formula, source, unit cell volume
"TcO3F (P21/c, 20 atoms per cell, 158 K, diffraction)", experimental, "267.9 Å³, or 13.40 Å³ per atom"
"Cu2Se (fluorite, Fm-3m, 12 atoms per cell)", experimental, "191.1 Å³, or 15.93 Å³ per atom"
"GaBH10C2 (P212121, 56 atoms per cell, 220 K, diffraction)", experimental, "562.7 Å³, or 10.05 Å³ per atom"
"TmNi4B (P6/mmm, 12 atoms per cell, 298 K)", experimental, "147.4 Å³, or 12.28 Å³ per atom"
"AlB5H10C2N2O10 (Pc, Z = 2, 293 K, diffraction)", experimental, "560.3 Å³, or 9.34 Å³ per atom"
"Sb2S6O21 (P-1, Z = 2, diffraction)", experimental, "783.4 Å³, or 13.51 Å³ per atom"
"PbWO4 (scheelite type, I41/a, 24 atoms per cell)", experimental, "357.6 Å³, or 14.90 Å³ per atom"
"NbNi2BO6 (Pnma, Z = 4, diffraction)", experimental, "389.2 Å³, or 9.73 Å³ per atom"
"TaAs (tetragonal I4_1md, I41md, 8 atoms per cell, 80 K, synchrotron powder XRD)", experimental, "137.1 Å³, or 17.14 Å³ per atom"
"Na2CaSiO4 (P213, 32 atoms per cell, diffraction)", experimental, "418.5 Å³, or 13.08 Å³ per atom"
"Er2RuMg2 (I4/mmm, Z = 2, X-ray diffraction)", experimental, "232.5 Å³, or 23.25 Å³ per atom"
"Sr3Ti2O7 (I4/mmm, 24 atoms per cell, diffraction)", experimental, "310.1 Å³, or 12.92 Å³ per atom"
"Zn2H8S3N2O12 (P213, 108 atoms per cell, 293 K, diffraction)", experimental, "998.4 Å³, or 9.24 Å³ per atom"
"Cs2OsBr6 (Fm-3m, 36 atoms per cell, single crystal, 250 K, single-crystal X-ray diffraction)", experimental, "1206 Å³, or 33.51 Å³ per atom"
"FeSe2 (pyrite, Pa-3, 12 atoms per cell, single crystal, FeSe2-x, x from 0 to 0.05, high-pressure synthesis)", experimental, "193.7 Å³, or 16.14 Å³ per atom"
"Ca5(PO4)3F (fluorapatite, P63/m, Z = 2, single crystal, natural Durango crystal, minor Cl and rare earths)", experimental, "525.4 Å³, or 12.51 Å³ per atom"
"CsMnF3 (P63/mmc, Z = 6, single crystal, single-crystal X-ray diffraction)", experimental, "503.9 Å³, or 16.80 Å³ per atom"
"UPb (I41/amd, 8 atoms per cell, diffraction)", experimental, "220.5 Å³, or 27.57 Å³ per atom"
"VB2 (hexagonal, P6/mmm, Z = 1)", experimental, "24.16 Å³, or 8.05 Å³ per atom"
"Cs2AgBr2I (Pnma, Z = 4, X-ray diffraction)", experimental, "969.4 Å³, or 40.39 Å³ per atom"
"Dy2CoGa8 (Ho2CoGa8 type, P4/mmm, Z = 1)", experimental, "195.9 Å³, or 17.81 Å³ per atom"
"HoMnO3 (P63cm, Z = 6, single crystal, powder X-ray diffraction of ground crystal)", experimental, "372.8 Å³, or 12.43 Å³ per atom"
"NbH2 (fluorite, Fm-3m, Z = 4)", experimental, "94.82 Å³, or 7.90 Å³ per atom"
"CuS (hexagonal covellite, P63/mmc, Z = 6, powder, XRD)", experimental, "203.7 Å³, or 16.97 Å³ per atom"